GdAgTe2 (P-421m), temperature: 300, grain: 20, mass of: Ag, mass: 197.0 | Boltzmann equation in r²SCAN, with Ag's mass set to 197 (remark: without scattering by spins) | κL along b at room temperature (r2SCAN, phonon BTE, modified mass for one element): 0.78 W m-1 K-1 | c-axis lattice thermal conductivity at room temperature from the Boltzmann transport equation in r2SCAN with the atomic mass of one element altered: 0.72 W m-1 K-1 | average lattice thermal conductivity at room temperature for a grain size of 20 nm (BTE, r2SCAN, atomic mass of one element modified): 0.46 W m-1 K-1
CaGaGe (No. 194) | r²SCAN+rVV10 | elongation of the crystal's equilibrium form: 1 | flatness of the Wulff construction: 1.09 | area-averaged γ of the equilibrium crystal shape (ECS): 0.84 J/m2 | formation energy at a particle size of 5 nm: -0.480 eV/atom | Wulff shape sphericity Ψ: 0.91
C12H16Cs2N12O16Zn (No. 12) | HSE06 | calculated electronic band gap: 6.17 eV
C (Fd-3m), interstitial C next to interstitial H | HSE06 | net spin moment at charge +1: 0 Bohr magnetons | net spin moment at charge 0: 1 Bohr magnetons | net spin moment at charge -1: 0 Bohr magnetons
CsAgO (I4/mmm), Ag vacancy | r²SCAN+rVV10 with HSE06 band edges | charge-state transition level (0/-) referenced to the VBM: 1.16 eV | charge-state transition level (0/-) under the CBM: 1.58 eV
cubic antiperovskite Ni3ZnN | r2SCAN (remark: metallic, and in good metals electrons carry most of the heat) | electronic thermal conductivity from the Wiedemann–Franz law at room temperature: 12 W m-1 K-1 | bulk-to-shear modulus ratio: 2.84 | longitudinal wave speed cL: 6.22 km/s | transverse elastic wave velocity vt: 3.05 km/s | mean sound velocity vm: 3.42 km/s | characteristic Debye temperature Θ: 467 K | theoretical minimum κL: 1.4 W m-1 K-1; vs observed: Debye temperature = 336 K (calorimetric, specific heat)
Rh5Pt4Zn (No. 47) | r2SCAN | Rh 4d partial density of states at the Fermi level per eV per Rh atom: 1.78 | Pt 5d partial density of states at the Fermi level per eV per Pt atom: 1.31 | Zn 3d partial density of states at the Fermi level per eV per Zn atom: 0.032
Mg2ZnCd3Se3Te3 (No. 8) | PBEsol (remark: without LO-TO splitting) | highest-frequency Γ mode without LO–TO splitting: 238 1/cm
LuCd (R-3m) | PBEsol | average volume per atom: 23.6 Å³/atom
C16H14O5 (No. 2) | r²SCAN+rVV10 | C 2p electron count per atom (filled states): 2.7 | barycentre of the filled part of the C 2p band referenced to the valence band edge Ev: -5.55 eV | H 1s electron count per atom (filled states): 0.7 | barycentre of the filled part of the H 1s band referenced to the valence band edge Ev: -6.15 eV | O 2p electron count per atom (filled states): 4.4 | barycentre of the filled part of the O 2p band referenced to the valence band edge Ev: -4.83 eV
half-Heusler MnPtSn (F-43m) | r²SCAN + SOC | Mn orbital moment for magnetization along the a axis: 0.010 Bohr magnetons | Pt orbital moment for magnetization along the a axis: 0.011 Bohr magnetons | Sn orbital moment for magnetization along the a axis: -0.003 Bohr magnetons
Pd2CuAl (No. 123) | r2SCAN | magnitude of the Cu quadrupole coupling constant: 6.00 MHz | highest NQR transition frequency for Cu: 3.00 MHz | aluminum electric field gradient (Vzz): 0.17 ×10²¹ V/m² | (Vxx − Vyy)/Vzz at the Al site: 0.00 | magnitude of the Al quadrupole coupling constant: 0.617 MHz | highest NQR transition frequency for Al: 0.185 MHz
InBi2Te(100) (No. 123) | r²SCAN+rVV10 | surface energy per unit area: 0.37 J/m2
TiVCr (I4mm) | r²SCAN + SOC | orbital moment μL of V for spins parallel to the c axis: -0.020 Bohr magnetons | V orbital moment for magnetization along the a axis: -0.018 Bohr magnetons
Cd5HgS3Te3 (No. 8), (001) in-plane biaxial strain of +1.6%, no out-of-plane cell relaxation | LAK | mh* (harmonic average over directions): 0.274 m0
R-3m CdCN2(01-12) on P63/mmc WSe2(0001) | r²SCAN+rVV10 | ideal work of separation (W_sep): 0.373 J/m2 | minimum atom–atom distance between film and substrate: 3.12 angstrom | interface dipole Δ: 0.0667 eV